DFT results

Task: estimate the PBEsol result for RbBiS2 (R3m, No. 160).
Answer: bulk modulus K 41 GPa

Q: What does r2SCAN+U and HSE06 give for SrNiF4 (Cmc21, No. 36)?
A: The wavenumber of the highest-lying longitudinal polar phonon is 535 cm⁻¹.

Q: What does r2SCAN give for Zn4P6N12Te (I-43m, No. 217)?
A: The peak center of the strongest Raman line is 717 cm⁻¹, the percentage of the total Raman spectral area in the strongest line is 51, the Raman efficiency (strongest line) is 67 ×10⁻⁹ per cm per sr, the total Raman efficiency S_tot is 130 ×10⁻⁹ per cm per sr and the orientationally averaged clamped-ion permittivity is 4.44.

Q: What does HSE06 give for BiSbTe2O7 (C2, No. 5)?
A: The volumetric mass density is 6.094 g/cm^3, the average nearest-neighbor distance is 1.955 Å, the lattice parameter along the a axis is 8.042 Å, the lattice parameter b is 7.945 Å, the lattice constant c is 6.048 Å and the conventional unit cell angle β is 100.2 °.

Task: estimate the HSE06 result for NbPd6Au5 (Cmmm).
Answer: calculated band gap 0.00 eV

Task: estimate the r2SCAN+rVV10 result for a rhombohedral Bi(0001)/orthorhombic Sb2S3(100) junction.
Answer: shortest film–substrate distance 3.44 Å and interface dipole potential -0.23 eV

Q: What does r2SCAN+rVV10 give for In3Se4 (P-43m, No. 215) (remark: metallic, and in good metals electrons carry most of the heat)?
A: The bulk modulus divided by modulus of rigidity is 9.58, the vl is 2.57 km/s, the shear sound velocity is 0.78 km/s, the mean acoustic wave velocity is 0.89 km/s, the ΘD is 85 K and the glass limit of κ_lat is 0.24 W/mK.

When CrBr3 (R-3) is measured, the bulk modulus is 23 GPa (rhombohedral layered, ambient-pressure phase, 300 K, high-pressure X-ray powder diffraction).
Task: estimate the r2SCAN+U+rVV10 result for CrBr3 (chromium tribromide) (R-3, No. 148).
Answer: pressure derivative of the band gap -25.3 meV/GPa, calculated bandgap volume deformation potential αV 0.48 eV, calculated volume deformation potential of the minimum direct band gap 0.37 eV, normalized volume derivative of the magnetic moment, (V/M)(dM/dV) 0.12 and bulk modulus B 19.0 GPa

Q: What does PET-OMat-S (machine-learned potential) give for Au4AgSn3 (Pmm2, No. 25) (-1% [001] uniaxial strain)?
A: The frequency of the lowest Γ-point optical mode (negative values denote imaginary frequencies) is 27.20 cm⁻¹.

Q: What does r2SCAN+rVV10 give for C9H16O5S (P21, No. 4)?
A: The average volume of carbon atoms by Bader partitioning is 7.0 Å³, the average volume of hydrogen atoms by Bader partitioning is 5.7 Å³, the average volume of oxygen atoms by Bader partitioning is 14.0 Å³ and the average volume of sulfur atoms by Bader partitioning is 29.5 Å³.

Q: What does SevenNet-0 (machine-learned potential) give for In4NPAs2 (P3m1) (+1.5% biaxial strain in the (10-10) plane)?
A: The frequency of the lowest Γ-point optical mode (negative values denote imaginary frequencies) is 24.03 cm⁻¹.

Q: What does r2SCAN+rVV10 with HSE06 band edges give for Si at the Ga position in gallium antimonide-I (remark: further charges may be stable)?
A: The (+/0) charge transition level above the VBM is 0.87 eV and the (+/0) charge transition level below the CBM is 0.00 eV.